Calculations on CsKSeF6 [P312, no. 149] with PBEsol+D3(BJ) (remark: doubtful) yield a hole mass (harmonic mean over directions) of 3.651 m_e.
Calculations on HfGe [P21/m, no. 11] with PET-OMAD-S (machine-learned potential) yield a volume of 17.9 Å³/atom.
Calculations on Sr3Ir2O9 [R-3c, no. 167] with DFT (r2SCAN) yield a distance to the next valence band of its spin of 0.00 eV.
With GW (G0W0 from r²SCAN), we obtain for Sr2Ca2As2O [I4/mmm] a computed least direct gap of 2.33 eV, a quasiparticle weight at valence top of 0.77, a quasiparticle weight at conduction bottom of 0.79, a computed band gap with spin-orbit coupling of 2.21 eV and a computed least direct gap with spin-orbit coupling of 2.24 eV.
With r²SCAN+rVV10, we obtain for C3H5AgOS2 [P21/c, no. 14] a vibrational free energy (50 K) of 182 meV/atom, a vibrational free energy (100 K) of 180 meV/atom, a vibrational free energy (200 K) of 171 meV/atom, a vibrational free energy (298 K) of 157 meV/atom, a vibrational free energy (600 K) of 91 meV/atom and a vibrational free energy (1000 K) of -37 meV/atom.
With DFT (r2SCAN), we obtain for Ca2LaZn4Si4 [Immm, no. 71] an electrons per atom (filled shells, La 5d) of 2.5, a band centre from the Fermi level (filled shells, La 5d) of -2.34 eV, an electrons per atom (filled shells, La 4f) of 0.2, a band centre from the Fermi level (filled shells, La 4f) of -1.99 eV, an electrons per atom (filled shells, Zn 3d) of 9.9 and a band centre from the Fermi level (filled shells, Zn 3d) of -7.82 eV.
With DFT (r2SCAN), we obtain for RhPd2Bi [P4/mmm, no. 123] a nearest neighbours (Pd–Pd) of 2.83 Å and a nearest neighbours (Rh–Bi) of 2.83 Å.
With DFT (r2SCAN), we obtain for D022 HfGa3 [I4/mmm] a volume of 16.8 Å³/atom. When it is measured, the volume is 17.01 Å³/atom (diffraction).
Calculations on the (110) surface of Sr2HfO4 [P42/ncm, no. 138] with DFT (r2SCAN) yield a surface energy of 1.13 J/m2.
With hybrid DFT (HSE06), we obtain for interstitial Li in α-MoO3 [Pnma] (remark: further charges may be stable) an emission width at 300 K (hole capture at charge 0) of 0.61 eV.
Calculations on TlBe2NpCl8 [R-3, no. 148] with r²SCAN+rVV10 shifted to the HSE06 gap yield a refractive index at long wavelengths of 1.79, an electronic permittivity of 3.21, a refractive index at 589 nm of 1.82, a birefringence at long wavelengths of 0.018, a birefringence at 589 nm of 0.021 and a Abbe number of 42.
With hybrid DFT (HSE06), we obtain for PbNiMo2O8 [P-3m1, no. 164] a sizes of the largest moments within atomic spheres (Ni) of 1.73 μB.